DFT results

HSE06 predicts that CsMnZrF7 (space group Cmcm) has a size of the largest magnetic moment inside any manganese atomic sphere of 4.32 μ_B.
r²SCAN with spin–orbit coupling predicts that Bi₃SbTe₆ (space group R3̄m, #166) (remark: The undoped crystal's own electrons and holes change the coefficient by 10 μV/K or more up to 10¹⁹ per cm³ at 300 K, up to 10²⁰ at 600 K and up to 10²⁰ at 900 K, and the second set's often at heavier doping and lower temperature too. Those values hang on the gap, and on giving electrons and holes the same relaxation time. r2SCAN usually makes a gap too narrow. HSE06 gives these bands a gap of 0.12 eV) has an intrinsic Seebeck coefficient at 300 K with DOS scattering of -31 uV/K, an intrinsic Seebeck coefficient at 600 K with DOS scattering of -91 uV/K and an intrinsic Seebeck coefficient at 900 K with DOS scattering of -93 uV/K.
PBEsol predicts that MoRuIrO₆ (space group P3m1, #156) (biaxially strained by +1% in the (0001) plane) has a min. optical phonon freq. at Γ (imag. as negative) of 144.7 cm-1.
In experiments on CaGaGeH (P3m1), the volume is 17.90 Å³/atom (diffraction). r²SCAN+rVV10 predicts that CaGaGeH (space group P3m1, #156) has a mean atomic volume of 17 Å³ per atom.